DFT results

CaGaAlSe2S2 in P21, -1.6% biaxial strain in the (010) plane by DFT-PBEsol => volume 23.4 Å³ per atom
LiSn2As2 in R-3m by r²SCAN+rVV10 => volume 23.3 Å³ per atom
TiMo2TaSi4 in Pmm2, +2.4% biaxial strain in the (100) plane by DFT-PBEsol => volume 14.9 Å³ per atom
V4WC4N in R-3m by HSEsol => volume 8.8 Å³ per atom
SrHfCuAs2 in I-4m2 by vdW-DF2 => volume 24.5 Å³ per atom
marcasite iron disulfide in Pnnm, +2.4% uniaxial strain along [010] by DFT-PBEsol => volume 13.2 Å³ per atom [measured: unstrained FeS2 (Pnnm): volume 13.61 Å³/atom (diffraction)]
antiperovskite Ba3SnO, at 2 GPa by N12 => volume 30.2 Å³ per atom [measured: Ba3SnO (Pm-3m) at ambient pressure: volume 32.34 Å³/atom (diffraction)]
CaSc2Ga6 in P6/mmm by DFT (r2SCAN) => volume 18.7 Å³ per atom
RhPd5Pt4 in C2/m by DFT (r2SCAN) => volume 15.0 Å³ per atom
YbCrTeO6 in P-31c by r²SCAN+U => volume 12.0 Å³ per atom
TlCu3Se2 in C2/m by MACE-MPA-0 (machine-learned potential) => volume 20.3 Å³ per atom
VMnP in P-62m by DFT (r2SCAN) => volume 12.1 Å³ per atom
Nb3VIr4 in P2/m by DFT (r2SCAN) => volume 15.4 Å³ per atom
digallium pentatelluride (Ga2Te5) in Cmc21 by rev-vdW-DF2 => volume 32.1 Å³ per atom
Sc2GaN3 in I4/mmm, +1% biaxial strain in the (001) plane by DFT (r2SCAN) => volume 11.0 Å³ per atom
BaNi5Si2 in Immm by DFT (r2SCAN) => volume 15.0 Å³ per atom
YRhH6 in R-3m, -1% uniaxial strain along [0001] by SevenNet-0 (machine-learned potential) => volume 8.8 Å³ per atom
ScMg2In in Amm2 by DFT (r2SCAN) => volume 22.1 Å³ per atom
K2NaLaF6 in I4/m by SevenNet-l3i5 (machine-learned potential) => volume 18.7 Å³ per atom
Fe2PtGa3 in P4/mmm by DFT (r2SCAN) (remark: doubtful: it relaxed to a cell whose proportions differ from the given one's by over 8%) => volume 13.5 Å³ per atom
Mg3V2O8 in Cmce, +1.5% biaxial strain in the (100) plane by DFT-PBEsol => volume 11.2 Å³ per atom
EuLu2Te4 in P2/m by r²SCAN+rVV10 => volume 34.0 Å³ per atom
ZnAu2F12 in C2/c by DFT (r2SCAN) => volume 13.1 Å³ per atom
gadolinium iron borate (GdFe3(BO3)4) in R32 by r²SCAN+U, at 300 K with vibrations => volume 10.2 Å³ per atom [measured: volume 9.87 Å³/atom (297 K, diffraction)]